Simulation summary

Compound, Space group, System, Theory, Remark, Result, expt.
hexagonal SnHfIr2, P6_3/mmc, -, DFT-r2SCAN, -, field gradient Vzz (Hf) -6.16 ×10²¹ V/m²; field gradient's asymmetry (Hf) 0.00; quadrupole coupling size (Hf) 502 MHz; highest NQR line (Hf) 108 MHz; field gradient Vzz (Sn) 16.1 ×10²¹ V/m²; field gradient's asymmetry (Sn) 0.00, -
hexagonal SnPdRh, P6_3/mmc, -, DFT-r2SCAN, -, states at the Fermi level 0.36 per eV per atom, -
Cu2ZnBr4, I-42m, "(101) surface, 10.0 Å film", DFT-r2SCAN, -, surface energy 0.12 J/m², -
rhombohedral ThMnBa3S6, R-3c, -, r2SCAN+rVV10, -, "electrons per atom (filled shells, Ba 5p) 6.0; band centre from the valence band top (filled shells, Ba 5p) -12.60 eV; electrons per atom (filled shells, Mn 3d) 5.3; band centre from the valence band top (filled shells, Mn 3d) -2.63 eV; electrons per atom (filled shells, Th 6d) 2.4; electrons per atom (filled shells, Th 5f) 0.7", -
tetragonal BaCu2O2(100) deposited on wurtzite-derived Zn2PN3(100), -, -, r2SCAN+rVV10, -, work of separation 1.67 J/m²; shortest distance across 1.87 Å; interface dipole -1.91 eV, -
orthorhombic Ru7TiO16, Immm, -, DFT-r2SCAN, without LO-TO splitting, top optical phonon 729 cm⁻¹, -
monoclinic Ca6Si2NH, P2_1/c, -, DFT-HSE06, -, calculated least direct gap 1.36 eV; calculated band gap with spin-orbit coupling 1.35 eV, -
K5AgBi2, R-3m, -, r2SCAN+rVV10, -, "electrons per atom (filled shells, Bi 6p) 4.6; band centre from the valence band top (filled shells, Bi 6p) -0.75 eV", -
Y5GaS9, P-1, -, DFT-HSE06, -, calculated band gap 2.82 eV, -
Sr3Ga4O9, P-1, -, DFT-HSE06, -, calculated least direct gap 4.73 eV; calculated band gap with spin-orbit coupling 4.68 eV; density 4.67 g/cm³; energy above competing phases -15 meV/atom, -
V4C2PS, P-6m2, -, DFT-r2SCAN, -, density of states within about 0.4 eV of the Fermi level 0.579 states/eV per atom, -
rhombohedral Pd4SrO8, R-3m, at 600 K, DFT-r2SCAN, -, frequency below which heat is carried in 100 nm grains (50%) 104 cm-1; frequency below which heat is carried in 100 nm grains (90%) 320 cm-1, -
tetragonal CuYOSe, P4/nmm, "point defect O_Se, in the growth that favours it most", r2SCAN with HSE06 band edges, further charges may be stable, formation energy with Fermi level in mid gap 2.19 eV, -
orthorhombic ZnCaO2, Pnma, electrons, r2SCAN + SOC, -, Seebeck coefficient at 600 K (doping 1e+18 per cm³) -456 μV/K; Seebeck coefficient at 600 K (doping 1e+19 per cm³) -262 μV/K; Seebeck coefficient at 600 K (doping 1e+20 per cm³) -100 μV/K, -
type-V clathrate Si, -, -, DFT-r2SCAN, -, energy of formation 0.09 eV per atom, -
SiSe2, P21/c, "F on Se's site, site 4e at 0.01 0.05 0.75", DFT-HSE06, -, transition level above valence band (+1/0) 1.34 eV; transition level below conduction band (+1/0) 1.91 eV; transition level above valence band (0/-1) 2.10 eV; transition level below conduction band (0/-1) 1.14 eV, -
brownmillerite Fe2Sr2O5, Pbcm, -, r2SCAN+U, -, elastic constant (C44) 67.4 GPa; elastic constant (C55) 62.6 GPa; elastic constant (C66) 52.1 GPa, -
Co2VGa, Fm-3m, -, DFT-r2SCAN, -, vibrational free energy (50 K) 40 meV/atom; vibrational free energy (100 K) 38 meV/atom; vibrational free energy (200 K) 25 meV/atom; vibrational free energy (298 K) 3 meV/atom; vibrational free energy (600 K) -108 meV/atom; vibrational free energy (1000 K) -315 meV/atom, -
tetragonal Ca11Si4O18S, I4/mmm, electrons, HSE06 + SOC, -, Seebeck coefficient at 900 K (doping 1e+18 per cm³) -535 μV/K; Seebeck coefficient at 900 K (doping 1e+19 per cm³) -338 μV/K; Seebeck coefficient at 900 K (doping 1e+20 per cm³) -157 μV/K, -
triclinic C8H7BrO2Ru, P-1, at 2 GPa, r2SCAN+D3(BJ), -, lattice constant a 6.332 Å; lattice constant b 7.201 Å; lattice constant c 9.229 Å; density 2.653 g/cm³; mean distance to the nearest neighbour 1.229 Å; shortest distance from H to its first shell of neighbours 1.074 Å, "C8H7BrO2Ru (P-1): a = 6.108, b = 6.854, c = 11.658 Å (single crystal, 150 K, single-crystal X-ray diffraction, on the paper's own axes)"
Ta2ZnGa3, R-3m, -, r2SCAN+SOC, -, volume 15.0 Å³ per atom, -
hexagonal Ti(0001) deposited on marcasite-type CuSe2(010), -, -, r2SCAN+rVV10, -, work of separation 4.17 J/m²; shortest distance across 2.44 Å; contact potential -0.54 eV, -
4H-RuBaO3, P6_3/mmc, no spin, DFT-r2SCAN, -, shear modulus 57.3 GPa; Young's modulus 151 GPa, -
hexagonal Bi3ZnHf5, P6_3/mcm, -, DFT-r2SCAN, -, interband ε2 (0.5 eV) 63; interband ε2 (0.75 eV) 51; interband ε2 (1 eV) 41; interband ε2 (1.25 eV) 34; interband ε2 (1.5 eV) 30; interband ε2 (2 eV) 22, -
TlLaI, R-3m, -, r2SCAN+rVV10, -, mean Bader basin volume (Tl) 32.8 Å³; mean Bader basin volume (La) 25.0 Å³; mean Bader basin volume (I) 52.1 Å³, -
monoclinic Ta4Bi5NaO18, Cm, -, DFT-r2SCAN, -, mean Bader basin volume (Na) 8.0 Å³; mean Bader basin volume (Bi) 18.4 Å³; mean Bader basin volume (Ta) 9.1 Å³; mean Bader basin volume (O) 13.4 Å³, -
triclinic Ni2Mn3VP6O24, P1, -, r2SCAN+U, -, magnetisation 0.055 T, -
Ta10MoW, C2/m, "+1.5% biaxial strain in the (001) plane, other dimensions held", DFT-PBEsol, -, lowest optical phonon at the zone centre (negative if imaginary) 64.29 cm⁻¹, -
Y4Al2O9, P21/c, "N on O's site, site 4e at 0.11 0.74 0.54", DFT-HSE06, further charges may be stable, transition level above valence band (0/-1) 2.44 eV; transition level below conduction band (0/-1) 3.69 eV, -
rock-salt ZrN, Fm-3m, +3% uniaxial strain along [111], DFT-PBEsol, -, volume 11.9 Å³ per atom, unstrained ZrN (Fm-3m): volume 11.99 Å³/atom (diffraction)
Ba2GeN, P21/c, -, DFT-HSE06, -, calculated band gap 0.60 eV, -
tetragonal VGdO4, I4_1/a, at 600 K, DFT-r2SCAN, -, median free path (heat carriers) 13 nm; median speed (heat carriers) 2.9 km/s; median lifetime (heat carriers) 3.7 ps, -